Calculated properties

Within r²SCAN+rVV10, ZnAu2(CN)4 (C2/c) is found to have a ρ_calc of 5.07 g/cm3, an energy relative to competing phases of 319 meV/atom and a cohesive energy of 5.14 eV atom⁻¹.
HfCrSi (Pnma, no. 62) was studied in r2SCAN, where its ρ_calc equals 9.04 g/cm3, its energy relative to competing phases equals -27 meV/atom, its cohesive energy equals 5.44 eV atom⁻¹ and its total DOS at the Fermi energy equals 0.53 per eV per atom.
Within r²SCAN+rVV10, Bi2O2Se (I4/mmm, no. 139) is found to have a ρ_calc of 9.58 g/cm3, an energy relative to competing phases of -70 meV/atom and a cohesive energy of 3.81 eV atom⁻¹.
Within r2SCAN, Fe3Al2Ge (P-3m1) is found to have a ρ_calc of 6.67 g/cm3, an energy relative to competing phases of 132 meV/atom, a cohesive energy of 4.24 eV atom⁻¹ and a total DOS at the Fermi energy of 0.67 per eV per atom.
Heusler ZrNi2In was studied in r2SCAN, where its ρ_calc equals 8.720 g/cm3, its average nearest-neighbor distance equals 2.714 Å, its a-axis lattice constant equals 6.269 Å and its mean distance d_avg of the 8 nearest atoms from the Zr site equals 2.714 Å. In experiments on it, a = 6.288 Å.
orthorhombic Ni2Ge was studied in r2SCAN, where its ρ_calc equals 9.10 g/cm3, its energy relative to competing phases equals 4 meV/atom, its cohesive energy equals 4.64 eV atom⁻¹ and its total DOS at the Fermi energy equals 0.51 per eV per atom.
Within r²SCAN+rVV10, TiWS4 (P-3m1, no. 164) is found to have a ρ_calc of 5.38 g/cm3, an energy relative to competing phases of 36 meV/atom, a cohesive energy of 5.45 eV atom⁻¹ and a total DOS at the Fermi energy of 0.09 per eV per atom.
Ta8W (P-31m, no. 162) was studied in r2SCAN, where its ρ_calc equals 16.94 g/cm3, its energy relative to competing phases equals 18 meV/atom, its cohesive energy equals 7.97 eV atom⁻¹ and its total DOS at the Fermi energy equals 1.09 per eV per atom.
melt-quenched amorphous Si5Se62S33 was studied in r²SCAN+rVV10 (remark: a learned potential made the glass), where its volumetric mass density equals 3.354 g/cm3, its E-modulus equals 9.29 GPa, its mean coordination equals 2.10, its average bond length d_avg equals 2.251 Å and its ΔE_f equals 0.0154 eV atom⁻¹.
BiCu2InTe4 (P1, no. 1) was studied in r²SCAN+rVV10, where its ρ_calc equals 6.79 g/cm3, its energy relative to competing phases equals 24 meV/atom and its cohesive energy equals 3.17 eV atom⁻¹.
Sr3Ga2O6 (I4/mmm, no. 139) was studied in r2SCAN, where its ρ_calc equals 5.53 g/cm3, its energy relative to competing phases equals 16 meV/atom and its cohesive energy equals 5.20 eV atom⁻¹.
Within r2SCAN, antiperovskite Mn3RhN (Pm-3m) is found to have a ρ_calc of 7.73 g/cm3, an energy relative to competing phases of -20 meV/atom, a cohesive energy of 4.50 eV atom⁻¹ and a total DOS at the Fermi energy of 0.39 per eV per atom.
Ca3CSe (Cm) was studied in r2SCAN, where its ρ_calc equals 2.61 g/cm3, its energy relative to competing phases equals 79 meV/atom, its cohesive energy equals 4.22 eV atom⁻¹ and its total DOS at the Fermi energy equals 0.35 per eV per atom.
SnCdSSe (Pmmn, no. 59) was studied in PBEsol, where its ρ_calc equals 6.177 g/cm3, its average nearest-neighbor distance equals 2.772 Å, its a-axis lattice constant equals 4.029 Å, its unit-cell parameter b equals 5.733 Å, its c-axis length equals 7.964 Å and its mean distance d_avg of the 6 nearest atoms from the Cd site equals 2.797 Å.
a-Fe83B17 was studied in r2SCAN (remark: a learned potential made the glass), where its density d equals 7.42 g/cm3.
Within r2SCAN, Nb3Co (Pm-3n, no. 223) is found to have a ρ_calc of 8.678 g/cm3, an average nearest-neighbor distance of 2.602 Å, an a-axis lattice constant of 5.056 Å and an average distance between Co and its 12 nearest neighbours of 2.826 Å.
Within r2SCAN, a-Fe72W13B15 (remark: a learned potential made the glass) is found to have a volumetric mass density of 9.518 g/cm3, a mean coordination of 12.285, an average bond length d_avg of 2.540 Å and a ΔE_f of 0.145 eV atom⁻¹.
Within r²SCAN+rVV10, melt-quenched amorphous (Al2O3)0.613(HfO2)0.194(SiO2)0.194 (remark: a learned potential made the glass) is found to have a density d of 4.07 g/cm3.
Within r2SCAN, RaLaFe2O5 (Pbam, no. 55) is found to have a ρ_calc of 7.38 g/cm3, an energy relative to competing phases of 86 meV/atom and a cohesive energy of 5.64 eV atom⁻¹.
Ca5Cu6O12 (P2/c, no. 13) was studied in r²SCAN+U, where its ρ_calc equals 4.58 g/cm3 and its energy relative to competing phases equals 2 meV/atom.
Within r²SCAN+rVV10, In4AsP3 (P-43m) is found to have a ρ_calc of 4.98 g/cm3, an energy relative to competing phases of 4 meV/atom and a cohesive energy of 3.39 eV atom⁻¹.
amorphous Ta88Lu12 oxide was studied in r²SCAN+rVV10 (remark: a learned potential made the glass), where its volumetric mass density equals 7.812 g/cm3, its E-modulus equals 97.322 GPa, its mean number of nearest neighbours around a cation equals 5.828, its average bond length d_avg equals 2.005 Å and its ΔE_f equals -3.105 eV atom⁻¹.
Within r²SCAN+rVV10, melt-quenched amorphous Hf0.69La0.26Zr0.05O1.68N0.126 (remark: a learned potential made the glass) is found to have a volumetric mass density of 8.232 g/cm3, an E-modulus of 121.032 GPa, a mean number of nearest neighbours around a cation of 6.352, an average bond length d_avg of 2.226 Å and a ΔE_f of -3.585 eV atom⁻¹.
Mo3Te2Se4 (P-6m2, no. 187) was studied in r²SCAN+rVV10, where its ρ_calc equals 6.93 g/cm3.
Within r²SCAN+D3(BJ), Sn4HfS4Se6 (P3m1, no. 156) is found to have a ρ_calc of 5.602 g/cm3, an average nearest-neighbor distance of 2.634 Å, an a-axis lattice constant of 3.748 Å, a c-axis length of 30.59 Å and a mean distance d_avg of the 6 nearest atoms from the Hf site of 2.617 Å.
Within r2SCAN, Mg3ZnS4 (Pmn21) is found to have a ρ_calc of 2.53 g/cm3, an energy relative to competing phases of 26 meV/atom and a cohesive energy of 3.78 eV atom⁻¹.
CmFe2 (Fd-3m, no. 227) was studied in r2SCAN, where its ρ_calc equals 11.87 g/cm3, its energy relative to competing phases equals 42 meV/atom, its cohesive energy equals 4.33 eV atom⁻¹ and its total DOS at the Fermi energy equals 0.64 per eV per atom.
Within r2SCAN, LiZnMoO4F (Pnnm, no. 58) (no spin) is found to have a ρ_calc of 3.78 g/cm3 and a cohesive energy of 4.85 eV atom⁻¹.
KSi2O4(OH) (C2/m, no. 12) was studied in r2SCAN, where its ρ_calc equals 2.37 g/cm3, its energy relative to competing phases equals -11 meV/atom and its cohesive energy equals 5.55 eV atom⁻¹. When KSi2O4(OH) (orthorhombic) is measured, the density is 2.417 g/cm³ (listed as specific gravity).
Ag2Cu3O6 (P-1, no. 2) was studied in r2SCAN, where its ρ_calc equals 6.18 g/cm3, its energy relative to competing phases equals 52 meV/atom, its cohesive energy equals 3.60 eV atom⁻¹ and its total DOS at the Fermi energy equals 0.38 per eV per atom.
RuCu (P2/m, no. 10) (no spin) was studied in r2SCAN, where its ρ_calc equals 10.84 g/cm3, its cohesive energy equals 5.04 eV atom⁻¹ and its total DOS at the Fermi energy equals 0.61 per eV per atom.
Within r2SCAN, BaSrZrO4 (P-1, no. 2) is found to have a ρ_calc of 5.60 g/cm3, an energy relative to competing phases of 31 meV/atom and a cohesive energy of 6.37 eV atom⁻¹.